CuLa3O2S3 in Pnma, No. 62, geometry: r2SCAN by B3LYP => calculated energy gap 2.3 eV
LiKSbBr6 in P312, No. 149 by r2SCAN+rVV10 => valence-band separation E_v1 − E_v2 within the VBM spin channel 0.90 eV
CuUBaAs3 in Cmcm, No. 63 by r2SCAN+rVV10 => principal EFG component V_zz at the Ba site -2.39 ×10²¹ V/m², η_Q(Ba) 0.75, unsigned quadrupole coupling constant (QCC) of Ba 13.7 MHz, highest NQR transition frequency for Ba 7.45 MHz, principal EFG component V_zz at the Cu site -0.77 ×10²¹ V/m², η_Q(Cu) 0.93
C8H9NSe in P-1, No. 2 by HSE06+D3 => crystal density 1.623 g/cm^3, average nearest-neighbor distance 1.150 angstrom, a-axis lattice constant 6.225 angstrom, lattice parameter b 7.903 angstrom, c-axis length 8.634 angstrom, average distance from the Se site to the atoms in its nearest-neighbour shell 1.804 angstrom
PtRh5Ni2 in I4/mmm, No. 139 by DFT (r2SCAN) => total DOS at the Fermi energy calculated with SOC 1.00 per eV per atom, E_coh (SOC) 5.08 eV/atom
CoMgCuO4 in Imma, No. 74 by r2SCAN+U => band gap pressure coefficient 1.2 meV/GPa, calculated dE_g/d ln V -0.24 eV, calculated direct band gap deformation potential ∂E_g,dir/∂ln V -0.68 eV, logarithmic derivative of the magnetic moment with respect to volume 0.11, bulk modulus (K) 193 GPa
NpCa2O5 in C2/c, No. 15, 237Np Mössbauer spectroscopy by DFT (r2SCAN) => Np Mössbauer shift δ (w.r.t. NpAl2) -61 mm/s
Sn5In in P-1, No. 2 by DFT (r2SCAN) => volume-normalized absorption cross section of a small nanosphere in water (400–700 nm) 4.3 μm²/μm³, volume-normalized absorption cross section of a small nanosphere in water (700–1350 nm) 2.0 μm²/μm³
NbCuSiSb in P4/nmm by r2SCAN+rVV10 => atomic volume 16 Å^3/atom
MgCs2GeCl6 in Fm-3m, No. 225 by hybrid DFT (HSE06) (remark: without LO-TO splitting) => highest phonon wavenumber at q = 0 (without LO–TO splitting) 264 1/cm
MoW3S8 in Imm2, No. 44, at a pressure of 4 GPa by hybrid DFT (HSE06) => calculated smallest direct gap 2.068 eV; vs lab value: Mo0.25W0.75S2 (alloy, P63/mmc): band gap = 2.27 eV (1 layer, 300 K, scanning tunnelling spectroscopy)
PbCo2H3P3O9 in Cm, No. 8 by r2SCAN+U => E above hull 14 meV atom⁻¹, crystal density 4.50 g/cm^3, formation energy with SOC -1.689 eV/atom
LiClO4·3H2O(10-10) surface in P6_3mc, No. 186, terminated by 2 O, with ClOH2 beneath by r2SCAN+rVV10 => outward shift δz of outer O atoms with respect to mid-slab -0.11 angstrom
CrYO4 in I4_122, No. 98 by r2SCAN+U => largest phonon frequency in the Brillouin zone 941 1/cm, DOS-weighted average phonon frequency ω_av 377 1/cm, Debye temperature from the mean phonon frequency 723 K, maximum phonon gap 269 1/cm, ZPE 70.1 meV atom⁻¹, constant-volume specific heat capacity at 298 K 0.548 J/g·K
LaCsP4O12(100) surface in P2_1, No. 4, O-terminated, with half a plane of O and PO beneath, from the bulk band edges by DFT (r2SCAN) => surface IP 8.4 eV
OsCeSi3 in I4mm, No. 107 by DFT (r2SCAN) => electron occupation of the 3p subshell per silicon atom 2.6, Si 3p-band center vs. E_F (occupied states) -3.77 eV
HfO2 in Pca21, F on O's site next to Mg on Hf's site by hybrid DFT (HSE06) => (-/3-) thermodynamic transition level above the valence band edge 5.77 eV, (-/3-) thermodynamic transition level below the conduction band edge 0.31 eV
Nb4AuZnC2 in P-6m2 by DFT (r2SCAN) => ω_p 3.75 eV, rms Fermi velocity ⟨v_F²⟩^(1/2) 3.90 ×10⁵ m/s, bulk resistivity × electron mean free path 14.7 ×10⁻¹⁶ Ω m², minimum plasma frequency 3.33 eV, largest principal plasma frequency 3.94 eV, resistivity × MFP along the best axis 13.2 ×10⁻¹⁶ Ω m²
KCoTiSe3 in P21/m by DFT (r2SCAN) => E above hull 0.0 meV atom⁻¹, cohesive energy 4.09 eV/atom, crystal density 4.53 g/cm^3
Mg4CdSTe4 in Imm2, No. 44 by DFT-PBEsol => maximum phonon frequency at Γ (simulation cell) 337.2 1/cm
TcK3Rb2O6 in C2/m, No. 12 by DFT (r2SCAN) => hole effective mass m_h* at 7° to the [10−1] axis 6.1 m_0, hole effective mass m_h* at 7° to the [101] axis 12 m_0, m_h* along b 30 m_0
Fe2HgRbCl8 in C2/m, No. 12 by r2SCAN+U+rVV10 => effective DOS N_v (T = 300 K) 4.1e+20 cm⁻³, valence-band separation E_v1 − E_v2 within the VBM spin channel 1.88 eV, E_VBM − E_VBM(opposite spin) 1.67 eV
trigonal Y2O2S by hybrid DFT (HSE06) => ion-clamped dielectric constant 4.53, refr. index 2.13, birefringence magnitude 0.011, sub-bandgap reflectance 0.130, optical polarizability 10.6 Å³ per formula unit; vs lab value: refractive index = 2.15
NbFeEuCaO6 in F-43m, No. 216 by r2SCAN+U => electron occupation of the 4d subshell per niobium atom 2.6, Nb 4d-band center vs. E_F (occupied states) -6.30 eV, electron occupation of the 2p subshell per oxygen atom 5.0, O 2p-band center vs. E_F (occupied states) -4.76 eV
BiAl3Pd12 in P4/mmm, No. 123 by DFT (r2SCAN) => ρλ product along the least favorable axis 21.1 ×10⁻¹⁶ Ω m²
ZnHgTe2 in Pna2_1, No. 33 by r2SCAN+rVV10 => largest phonon frequency in the Brillouin zone 194 1/cm, highest Γ-point LO phonon wavenumber 194 1/cm, DOS-weighted average phonon frequency ω_av 106 1/cm, Debye temperature from the mean phonon frequency 203 K, maximum phonon gap 21 1/cm, ZPE 19.7 meV atom⁻¹
post-perovskite MgGeO3 in Cmcm by optB86b-vdW => median photon energy of the optical transitions 10.54 eV
ZnCu2Sr2O2S2(102) surface in I4/mmm, No. 139 by DFT (r2SCAN) => surface energy σ 0.8 J m-2
ZrV2Mn in Immm by PBEsol+DMFT => maximum long-time d-shell magnetic moment in the paramagnetic phase 0.352 μ_B, max. d-shell μ_inst 1.961 μ_B, quasiparticle mass enhancement 1.348
CoRh2O4 in Fd-3m, start: r²SCAN by spin-polarised G0W0 from r2SCAN (with r2SCAN+U's spin-orbit coupling added) => E_g (r²SCAN+G₀W₀+SOC) 1.85 eV, splitting between majority- and minority-spin CBMs in r²SCAN-based G0W0 with spin-orbit interaction 0.00 eV, position of the lowest empty d state relative to the CBM from r²SCAN-based G₀W₀ with spin-orbit coupling 0.00 eV
ErNaCs2F6 double perovskite, 300 K by DFT (r2SCAN) => 3rd-order/2nd-order force ratio in percent for thermal displacements with classical statistics 26, percent of heat-carrying phonon scattering due to four-phonon processes 14, coherences' conductivity κ_C as a percentage of total lattice thermal conductivity 18
TaTi3CN in Amm2, No. 38 by hybrid DFT (HSE06) (remark: doubtful: it includes the strain energy of another functional's geometry) => formation enthalpy -1.1 eV/atom